Simulation summary

Compound & Symmetry & System & Functional & Remark & Result & lab value \\
\hline
corundum-type Ti2O3 & R-3c & Hf substituting for Ti, 1 in 16 & hybrid DFT (HSE06) & - & density of states within about 0.4 eV of the Fermi level 0.188 states/eV per atom & - \\
Ca8As5Se & I-4 & neutral Ca vacancy (site 1 of 2), 28-atom cell & DFT (PBEsol) & - & density of states within about 0.4 eV of the Fermi level 0.436 states/eV per atom & - \\
CGe8Si3 & P3m1 & - & MS2 & - & density of states within about 0.4 eV of the Fermi level 0.076 states/eV per atom & - \\
CaMg$_{2}$Pt intermetallic & Pnma & - & HISS & - & density of states within about 0.4 eV of the Fermi level 0.398 states/eV per atom & - \\
hafnium zirconium vanadium oxide Hf$_{2}$ZrVO$_{8}$ & P$\bar{4}$2m & - & WC & - & density of states within about 0.4 eV of the Fermi level 0.216 states/eV per atom; spin polarisation near the Fermi level 99.91 %; largest spin moment on one atom 0.944 μB & - \\
Co$_{5}$Pt$_{3}$Pd$_{2}$ intermetallic & P4/mmm & Fe$_{Co}$ center (next to 4 Co and 8 Pt), with 10% iron & DFT (PBEsol) & - & density of states within about 0.4 eV of the Fermi level 1.138 states/eV per atom; spin polarisation near the Fermi level -61.38 %; net spin moment of the cell 23.23 μB; largest spin moment on one atom 2.991 μB & - \\
In4Co4BiSb3 & P-43m & - & r2SCAN+SOC & - & density of states within about 0.4 eV of the Fermi level 0.745 states/eV per atom & - \\
ZnPbS2 & P4/mmm & - & DFT (r2SCAN) & - & density of states within about 0.4 eV of the Fermi level 0.175 states/eV per atom; energy of mixing from PbS and ZnS in the Fm-3m structure 235.8 meV/atom & - \\
ruthenium tungsten oxide RuWO$_{5}$ & C2/c & at the lattice parameters of TaWO$_{5}$ & DFT (r2SCAN) & - & density of states within about 0.4 eV of the Fermi level 0.500 states/eV per atom & - \\
In$_{3}$Se$_{2}$S$_{2}$ & R3m & P$_{S}$ center (site 1 of 2), 1 out of 8 & DFT (r2SCAN) & - & density of states within about 0.4 eV of the Fermi level 0.191 states/eV per atom & - \\
MgZr3Pt2PdIn2 & Cm & neutral Zr interstitial, 27-atom cell & DFT (r2SCAN) & - & density of states within about 0.4 eV of the Fermi level 0.492 states/eV per atom & - \\
Ti$_{5}$Co$_{2}$ intermetallic & C2/c & ε_[010] = +1%, uniaxial & HSE12s & doubtful: the average over energy may be far from the value at the Fermi level itself, and can even change the other way & density of states within about 0.4 eV of the Fermi level 0.465 states/eV per atom & - \\
palladium gallium fluoride PdGaF$_{6}$ & P$\bar{1}$ & V$_{Ga}^{0}$ center, 32-atom supercell & hybrid DFT (HSE06) & - & density of states within about 0.4 eV of the Fermi level 0.140 states/eV per atom & - \\
XA-type Fe$_{2}$CoSi & - & V$_{Co}^{0}$ center, 32-atom supercell & r2SCAN+rVV10 & - & density of states within about 0.4 eV of the Fermi level 0.577 states/eV per atom; spin polarisation near the Fermi level -15.10 %; net spin moment of the cell 40.69 μB; largest spin moment on one atom 2.799 μB & - \\
Pt2CuZn & R-3m & neutral Zn vacancy, 36-atom cell & DFT (r2SCAN) & - & density of states within about 0.4 eV of the Fermi level 0.448 states/eV per atom & - \\
Nb3Mo13 & Amm2 & Mn substituting for Mo (site 6 of 7), 1 in 26 & r2SCAN+rVV10 & - & density of states within about 0.4 eV of the Fermi level 0.546 states/eV per atom & - \\
WCrNi$_{6}$ intermetallic & Pmm2 & ε_[010] = +1%, uniaxial & vdW-DF2 & - & density of states within about 0.4 eV of the Fermi level 0.947 states/eV per atom; largest spin moment on one atom 1.333 μB & - \\
cubic spinel MgV$_{2}$O$_{4}$ & - & (001)-plane biaxial strain: +3% & r2SCAN-L & not the ground state & density of states within about 0.4 eV of the Fermi level 0.451 states/eV per atom; spin polarisation near the Fermi level 97.82 %; largest spin moment on one atom 1.833 μB & MgV2O4 (Fd-3m): ordered moment = 0.47 μB (for V, the component along c, at a low temperature, by neutron diffraction, on a single crystal) \\
titanium niobium molybdenum sulfide Ti$_{2}$NbMoS$_{8}$ & Pmm2 & ε_[100] = -1%, uniaxial & optB88-vdW & - & density of states within about 0.4 eV of the Fermi level 0.488 states/eV per atom & - \\
RhCuAl$_{2}$ intermetallic & Fm$\bar{3}$m & Pb$_{Al}$ center, 1 out of 16 & hybrid DFT (HSE06) & - & density of states within about 0.4 eV of the Fermi level 0.304 states/eV per atom & - \\
MgY6Ru5 & C2/m & Pd substituting for Ru (site 3 of 3), 1 in 10 & DFT (PBEsol) & - & density of states within about 0.4 eV of the Fermi level 0.559 states/eV per atom & - \\
YAuAgAl intermetallic & F$\bar{4}$3m & Au$_{Al}^{0}$ center, 32-atom supercell & TPSS & - & density of states within about 0.4 eV of the Fermi level 0.415 states/eV per atom & - \\
beta-GaTe & - & Cl$_{Ga}$ center, 1 out of 16 & r2SCAN+D3(BJ) & - & density of states within about 0.4 eV of the Fermi level 0.192 states/eV per atom & - \\
LaYCd$_{6}$ intermetallic & P4/mmm & 3:3 superlattice & hybrid DFT (HSE06) & doubtful: the k-mesh, or the interpolation on it, may be too coarse & density of states within about 0.4 eV of the Fermi level 0.320 states/eV per atom & - \\